DFT results

Crystal & Space group & System & Functional & Remark & Result & expt. \\
\hline
BaRuGeO & P4/nmm & - & r2SCAN+rVV10 & - & bulk modulus 108 GPa & - \\
Sm2Cr2C3 & C2/m & - & DFT-r2SCAN & - & net moment without 4f moments 0.00 μB per formula unit & - \\
Ti5WRe4 & P4/mmm & at 4 GPa & optB86b-vdW & - & computed band gap 0.00 eV & - \\
NiCo$_{2}$Ru & Cm, No. 8 & +4.5% biaxial strain in (010), no Poisson relaxation & DFT-r2SCAN & - & density of states within about 0.2 eV of the Fermi level 1.091 states/eV per atom; mean Fermi velocity 2.663 10⁵ m/s; spin polarisation near the Fermi level -48.87 %; largest spin moment on one atom 2.029 μB & - \\
monoclinic Ag$_{2}$CO$_{3}$ & - & - & DFT-r2SCAN & - & percent change of axes for 1 percent of volume (a) 0.66; percent change of axes for 1 percent of volume (b) 0.13; percent change of axes for 1 percent of volume (c) 0.26 & - \\
CrCaBa$_{2}$O$_{6}$ & Ima2, No. 46 & - & r2SCAN+U & - & formation energy -2.68 eV per atom & - \\
SmNi₂Si₂ & I4/mmm & - & DFT-PBEsol & - & lattice constant a 3.966 Å; lattice constant c 9.601 Å & a = 3.997, c = 9.577 Å (diffraction) \\
PrCoGe3 & I4mm & - & DFT-r2SCAN & - & bulk modulus 105 GPa & - \\
IrSbS & Pbca, No. 61 & - & DFT-r2SCAN & - & computed band gap 1.43 eV & - \\
scandium oxysulfide (0001) (P6$_{3}$/mmc) deposited on lead sulfide (100) (Fm-3m) & - & - & r2SCAN+rVV10 with HSE06 band edges & - & valence offset (film less substrate) -1.34 eV & - \\
KNaMgO2 & C2/c & - & DFT-HSE06 & - & computed least direct gap 4.22 eV; computed band gap with spin-orbit coupling 4.23 eV & - \\
zircon-type ScVO4 & I41/amd & - & r2SCAN shifted to the HSE06 gap & - & refractive index at long wavelengths 2.16; electronic permittivity 4.65; refractive index at 589 nm 2.22; birefringence at long wavelengths 0.165; birefringence at 589 nm 0.181; Abbe number 25 & - \\
amorphous Ga60Sn16In13Zn11 oxide & - & - & DFT-r2SCAN & a learned potential made the glass & static dielectric constant 12.823 & - \\
InAuY & P-62m, No. 189 & - & DFT-r2SCAN & - & highest phonon frequency 182 cm-1; mean phonon frequency 109 cm-1; Debye temperature of the mean phonon frequency 208 K; widest phonon gap 0 cm-1; zero point energy 20.2 meV/atom; isochoric specific heat at 298 K 0.182 J/(g K) & - \\
PtS$_{2}$Cl$_{8}$ & P2$_{1}$/c, No. 14 & - & r2SCAN+rVV10 shifted to the HSE06 gap & - & refractive index at long wavelengths 2.20; electronic permittivity 4.83; refractive index at 589 nm 2.36; birefringence at long wavelengths 0.165; birefringence at 589 nm 0.124; Abbe number 8.1 & - \\
GaSr$_{3}$N$_{3}$ & P6$_{3}$/m, No. 176 & - & DFT-HSE06 & - & computed least direct gap 1.53 eV; computed band gap with spin-orbit coupling 1.42 eV & - \\